Calculated properties

* MnTiO3-I: r2SCAN+U (remark: without LO-TO splitting) highest phonon wavenumber at q = 0 (without LO–TO splitting) 676 cm⁻¹ [observed: highest zone-centre phonon 684 cm⁻¹ (ilmenite, ceramic, 300 K, Raman spectroscopy)]
* ordered MoS0.5Se1.5 (P3m1): r2SCAN+D3(BJ) (remark: without LO-TO splitting) highest phonon wavenumber at q = 0 (without LO–TO splitting) 439 cm⁻¹
* Sc2RuCo (Fm-3m): DFT-PBEsol (remark: without LO-TO splitting) highest phonon wavenumber at q = 0 (without LO–TO splitting) 272 cm⁻¹
* YGe2 (Cmmm): DFT-r2SCAN (remark: without LO-TO splitting) highest phonon wavenumber at q = 0 (without LO–TO splitting) 241 cm⁻¹
* CGe3 (P-4m2): DFT-r2SCAN (remark: without LO-TO splitting) highest phonon wavenumber at q = 0 (without LO–TO splitting) 562 cm⁻¹
* SrV3O7 (Pmmn): r2SCAN+U (remark: has imaginary modes; without LO-TO splitting) highest phonon wavenumber at q = 0 (without LO–TO splitting) 1018 cm⁻¹
* Y3FeGa5 (P-62m): DFT-PBEsol (remark: without LO-TO splitting) highest phonon wavenumber at q = 0 (without LO–TO splitting) 206 cm⁻¹
* Cu2HgSiSTe2Se (Cm), +1.2% shear strain between [001] and [010]: SOGGA (remark: without LO-TO splitting) highest phonon wavenumber at q = 0 (without LO–TO splitting) 453 cm⁻¹
* CaNb2O4 (Pbcm): DFT-r2SCAN (remark: without LO-TO splitting) highest phonon wavenumber at q = 0 (without LO–TO splitting) 708 cm⁻¹
* NaBrCl2 (R-3m): vdW-DF-cx (remark: without LO-TO splitting) highest phonon wavenumber at q = 0 (without LO–TO splitting) 266 cm⁻¹
* FeSc2SnO6 (P1): r2SCAN+U (remark: without LO-TO splitting) highest phonon wavenumber at q = 0 (without LO–TO splitting) 646 cm⁻¹
* ordered K2S0.5Te0.5 (R-3m): DFT-r2SCAN (remark: without LO-TO splitting) highest phonon wavenumber at q = 0 (without LO–TO splitting) 180 cm⁻¹
* Ca2Co4B4ON (Cmmm), ε = +2.4% along [100], all other strain components zero: DFT-PBEsol (remark: without LO-TO splitting) highest phonon wavenumber at q = 0 (without LO–TO splitting) 1183 cm⁻¹
* Er2Ru2O7 pyrochlore: PBEsol+U (remark: without LO-TO splitting) highest phonon wavenumber at q = 0 (without LO–TO splitting) 725 cm⁻¹
* HfIn2Al (I-4m2): PET-OMat-S (machine-learned potential) (remark: without LO-TO splitting) highest phonon wavenumber at q = 0 (without LO–TO splitting) 212 cm⁻¹
* Ag2GaO4 (I41/a): MACE-MPA-0 (machine-learned potential) (remark: without LO-TO splitting) highest phonon wavenumber at q = 0 (without LO–TO splitting) 537 cm⁻¹
* LaY4 (R-3m): DFT-HSE06 (remark: without LO-TO splitting) highest phonon wavenumber at q = 0 (without LO–TO splitting) 132 cm⁻¹
* SrAg2PbS4 (I-42m): PET-MAD-S 1.6 (machine-learned potential) (remark: without LO-TO splitting) highest phonon wavenumber at q = 0 (without LO–TO splitting) 316 cm⁻¹
* Sr2AuO2I (R-3m): MACE-MPA-0 (machine-learned potential) (remark: without LO-TO splitting) highest phonon wavenumber at q = 0 (without LO–TO splitting) 507 cm⁻¹
* In6NP4As (R3), +1% biaxial strain parallel to (0001): DFT-r2SCAN (remark: without LO-TO splitting) highest phonon wavenumber at q = 0 (without LO–TO splitting) 446 cm⁻¹
* Hf2WS3Te3 (P3m1): rVV10 (remark: without LO-TO splitting) highest phonon wavenumber at q = 0 (without LO–TO splitting) 308 cm⁻¹
* ordered BaZn1.5Cd0.5O3 (C2): DFT-HSE06 (remark: without LO-TO splitting) highest phonon wavenumber at q = 0 (without LO–TO splitting) 592 cm⁻¹
* thiospinel MnCr2S4: DFT-r2SCAN (remark: without LO-TO splitting) highest phonon wavenumber at q = 0 (without LO–TO splitting) 376 cm⁻¹
* ZrSi2C3 (Pmm2): DFT-PBEsol (remark: without LO-TO splitting) highest phonon wavenumber at q = 0 (without LO–TO splitting) 802 cm⁻¹